{"formula": "wurtzite ZnO", "case": "S substitutional on O next to a vacant O site (S_O–Va_O)", "xc": "DFT-HSE06", "remark": "the host may rearrange around S_O(+2)", "binding energy of the complex for EF at the VBM (isolated defects minus complex) [eV]": -0.04}
{"formula": "CuCa2O2F2", "sg": "I4/mmm", "xc": "DFT-HSE06", "maximum absolute site-projected moment within Cu spheres [Bohr magnetons]": 0.65}
{"formula": "PtLa3O7", "sg": "Cmcm", "xc": "DFT-HSE06", "computed minimum direct band gap [eV]": 0.55}
{"formula": "IrRuLa2Ge4", "sg": "Amm2", "case": "99Ru Mössbauer parameters", "xc": "DFT-r2SCAN", "isomer shift at Ru nuclei with respect to a metallic Ru absorber [mm/s]": -0.26, "Ru quadrupole coupling constant [mm/s]": -0.06, "main component Vzz of the EFG tensor at Ru [×10²¹ V/m²]": -0.83, "η of the EFG at Ru": 0.40}
{"formula": "InCuBi2O2S2", "sg": "P-4m2", "case": "on the lattice of LiCuBi2O2S2", "xc": "rev-vdW-DF2", "average DOS within approximately ±0.2 eV of the Fermi level [states/eV per atom]": 0.333}
{"formula": "RbNpP2O8", "sg": "C2/m", "xc": "DFT-r2SCAN", "E_above_hull [meV/atom]": 25, "crystal binding energy relative to isolated atoms [eV/atom]": 5.56, "crystallographic density Dx [g/cm^3]": 4.16, "DFT+SOC formation energy [eV/atom]": -2.693}
{"formula": "CaMg2In9", "sg": "P4/mmm", "xc": "DFT-r2SCAN", "real part of the dielectric function at 633 nm": -35, "imaginary relative permittivity (2nk) at 633 nm": 15}
{"formula": "Al2O3", "sg": "P63/mmc", "experimental value": "Al2O3 (R-3c): volume = 8.47 Å³/atom (diffraction)", "xc": "MACE-MPA-0 (machine-learned potential)", "volume [Å³ per atom]": 9.3}
{"formula": "K3Sc(PO4)2", "sg": "P-3", "xc": "DFT-r2SCAN", "electron Fröhlich coupling constant": 7.68, "mean LO phonon frequency ωLO [meV]": 51}
{"formula": "GaNi2Eu", "sg": "P63/mmc", "xc": "SevenNet-l3i5 (machine-learned potential)", "formation energy [eV/atom]": -0.43}
{"formula": "Y6Co4NiPd", "sg": "I4/mmm", "xc": "DFT-HSE06", "average DOS within approximately ±0.4 eV of the Fermi level [states/eV per atom]": 0.440, "spin polarization near the Fermi level [%]": 16.32, "maximum local spin moment [Bohr magnetons]": 1.585}
{"formula": "TiSrN2", "sg": "P4/nmm", "xc": "DFT-r2SCAN", "crystallographic density Dx [g/cm^3]": 4.68, "decomposition energy ΔEd (compound minus competing phases) [meV/atom]": -134, "crystal binding energy relative to isolated atoms [eV/atom]": 5.62}
{"formula": "(001)-oriented HgCa3O4 surface", "sg": "Pmmn", "xc": "DFT-r2SCAN", "surface energy per unit area [J m-2]": 0.56}
{"formula": "GeSe2", "sg": "P63/mmc", "xc": "rev-vdW-DF2", "average DOS within approximately ±0.2 eV of the Fermi level [states/eV per atom]": 0.516, "relative energy vs. the P41212 polymorph [meV/atom]": 195.9}
{"formula": "B-terminated ditantalum boride (001)–osmium(0001) interface", "xc": "r2SCAN+rVV10", "ideal work of separation [J m-2]": 5.68, "min(W_sep, 2γ_metal) [J m-2]": 5.68, "Young–Dupré contact angle [deg]": 56, "interfacial spacing d [Å]": 1.51}
{"formula": "Sb4S3", "sg": "Pnma", "xc": "DFT-HSE06", "computed minimum direct band gap [eV]": 2.01}
{"formula": "V3Sr4O10", "sg": "Immm", "xc": "r2SCAN+U", "remark": "metallic, and in good metals electrons carry most of the heat", "B/G": 1.69, "longitudinal wave speed cL [km s⁻¹]": 7.29, "shear wave velocity [km s⁻¹]": 4.19, "Debye velocity [km s⁻¹]": 4.65, "Debye temperature [K]": 602, "minimum lattice contribution to the thermal conductivity [W/(m K)]": 1.6}
{"formula": "amorphous Si36.6B3.2O24.7N35.5", "xc": "r2SCAN+rVV10", "remark": "a learned potential made the glass", "longitudinal sound velocity [km s⁻¹]": 8.76, "transverse elastic wave velocity [km s⁻¹]": 5.06}
{"formula": "ordered Cd0.5Zn0.5Te", "sg": "Pm", "xc": "DFT-r2SCAN", "computed band-gap energy [eV]": 1.37}
{"formula": "Ba2Pt2Pd2As3", "sg": "I-4m2", "case": "on the lattice of Ba2Pt2Pd2P3", "xc": "HSE12s", "computed band-gap energy [eV]": 0.00}
{"formula": "NpNa2Cs2Te4", "sg": "C2/m", "xc": "r2SCAN+rVV10", "Na–Te nearest-neighbor distance [Å]": 2.97, "Np–Te nearest-neighbor distance [Å]": 3.09, "Cs–Te nearest-neighbor distance [Å]": 3.80}
{"formula": "MoAl6", "sg": "Cmcm", "xc": "DFT-r2SCAN", "average Bader volume of Mo [Å^3]": 34.7, "average Bader volume of Al [Å^3]": 13.6}
{"formula": "Sr2Se3", "sg": "P-1", "xc": "DFT-HSE06", "θD from the mean sound velocity [K]": 208.5}
{"formula": "calcium cyanamide (01-12) [R-3m]/tellurium(10-10) [P3121] heterointerface", "xc": "r2SCAN+rVV10 with HSE06 band edges", "VBM of CaCN2 relative to Te [eV]": -1.05, "CBM of CaCN2 relative to Te [eV]": 3.39}